MoTi (space group #67) / PET-MAD-S 1.6 (machine-learned potential) / ΔEf -0.04 eV per atom
zinc-blende aluminum monophosphide, +1% biaxial strain in the (001) plane, other dimensions held / PBE+D3 (remark: doubtful: the result may have an error that comes from the set-up or the analysis) / average electron effective mass 0.34 m₀
periclase (magnesium monoxide) / DFT-PBE / bulk elastic modulus 150 GPa; vs expt.: bulk modulus = 160.3 GPa (isothermal)
ordered Zr₀.₅Ti₀.₅Si₂ (space group #38), V(Zr)× defect, 30-atom cell, from the pure elements / SevenNet-0 (machine-learned potential) / formation energy E_f 3.33 eV
CsCuH₂ (space group #140) / DFT (r2SCAN) / ΔEf -0.07 eV per atom
ClInO₂Pb (space group #99) / r2SCAN+rVV10 / ΔEf -1.59 eV per atom
B2 NiAl (space group Pm-3m) / DFT-PBEsol (remark: without LO-TO splitting) / highest Γ-point phonon frequency 304 cm^-1
AlLiO₄Si (space group #74), (010) surface / DFT (r2SCAN) / E_surf 2.51 J/m2
copper monobromide (CuBr) (space group #186), on the lattice of CuCl / PBE+D3(BJ) / hole effective mass (harmonic mean over directions) 0.448 m₀; vs expt.: unstrained CuBr (F-43m): hole mass = 1.4 m_e
Ni₂WZn (space group #225) / DFT (r2SCAN) / volume per atom 12.4 Å3/atom
Ga₃GdPdZn (space group #63) / r2SCAN+rVV10 / shear modulus of elasticity 50 GPa / elastic modulus (E) 128 GPa
wurtzite mercury(II) telluride / DFT (r2SCAN) / density ρ 7.67 g/cm³ / decomposition energy (negative if stable) 7 meV/atom / atomisation energy per atom 1.56 eV per atom / electronic DOS g(EF) 0.005 per eV per atom; vs expt.: HgTe (F-43m): density = 8.079 g/cm³ (single crystal, 290 K), cohesive energy = 295 kJ/mol (heats of formation)
silicon(IV) sulfide (SiS₂) (space group #152) / r2SCAN+rVV10 / density ρ 2.41 g/cm³ / decomposition energy (negative if stable) 119 meV/atom / atomisation energy per atom 4.29 eV per atom; vs expt.: SiS2 (Ibam): cohesive energy = 4.21 eV per atom (heats of formation); SiS2 (orthorhombic, Ibam): density = 2.02 g/cm³
wurtzite-stannite Ag₂GeS₄Zn / DFT (r2SCAN) / high-frequency relative permittivity 6.37
RbCoCl3 (space group Pm-3m) / hybrid DFT (HSE06) / maximum local magnetic moment 2.71 μB / saturation magnetization 0.00 T / energy by which FM order is favored over the best competing order -28 meV per magnetic atom; vs expt.: RbCoCl3 (P63/mmc): ordered moment = 3.19 μB (for Co, give or take 0.14, the moment's component along c, at 1.5 K, by neutron diffraction, on a powder)
alpha′-digallium trisulfide (space group #9) / r2SCAN+rVV10 / wavenumber of the lowest optical phonon at the Γ point 73 cm^-1 / max. Gamma-point phonon frequency (incl. LO/TO splitting) 434 cm^-1
Ni₃Y₂ (space group #64) / DFT (r2SCAN) / shear modulus of elasticity 27 GPa / elastic modulus (E) 75 GPa
LiNaNb₂O₆ (space group #146) / DFT (r2SCAN) / density ρ 4.54 g/cm³ / decomposition energy (negative if stable) 17 meV/atom / atomisation energy per atom 6.01 eV per atom
Ga5PSb4 (space group P4/mmm) / PET-OMAD-S (machine-learned potential) (remark: doubtful: it relaxed to a cell whose proportions differ from the given one's by over 8%) / volume per atom 21.4 Å3/atom
diplatinum silicide (Pt₂Si) (space group #139), (101) surface, 9.8 Å film / PET-OMat-S (machine-learned potential) / E_surf 1.27 J/m2
KBiCdO4 (space group P21/m) / hybrid DFT (HSE06) / calculated energy gap 2.21 eV
VSnS2Se2 (space group Pm), sheet, 1 layer / PBE+D3(BJ) / cleavage energy Ecl 0.43 J/m2
O₄PdU (space group #139), no spin / r2SCAN+rVV10 / ΔEf -2.22 eV per atom
Zn₂H₄C(CO₃)₂ (space group #8) / DFT (r2SCAN) / ΔEf -1.05 eV per atom
NaIn (space group Fd-3m), +2.4% biaxial strain in the (001) plane / DFT-PBEsol / volume per atom 24.9 Å3/atom; vs expt.: unstrained NaIn (Fd-3m): volume = 24.63 Å³/atom (diffraction)
rock-salt BaTe (space group Fm-3m), -1.5% uniaxial strain along [110] / DFT (LDA) (remark: doubtful) / average electron effective mass 0.29 m₀
CrHNaO₅Zn (space group #19) / r2SCAN+rVV10 / ΔEf -1.80 eV per atom
AlC₂Hf (space group #187) / PET-OMat-S (machine-learned potential) / G_VRH 66.43 GPa / aggregate Young's modulus Y (VRH) 175.8 GPa / polycrystalline Poisson's ratio ν (Hill average) 0.323 / vL (polycrystal) 5.976 km/s / shear sound speed (polycrystalline) 3.054 km/s / ΘD (elastic) 429.1 K
BrH₃Sr₂ (space group #164) / DFT (r2SCAN) / density ρ 3.95 g/cm³ / decomposition energy (negative if stable) 5 meV/atom / atomisation energy per atom 3.12 eV per atom
BaO₆SnSrTi (space group #82) / DFT-PBEsol / static relative permittivity 43.4
antifluorite Rb2Te (space group Fm-3m) / DFT (r2SCAN) / calculated energy gap 2.29 eV; vs expt.: Rb2Te (phase not stated): band gap = 3.3 eV
Sc2Mg3Ni4Al7 (space group Cm) / DFT (r2SCAN) / magnetic moment per atom 0.00 Bohr magnetons per atom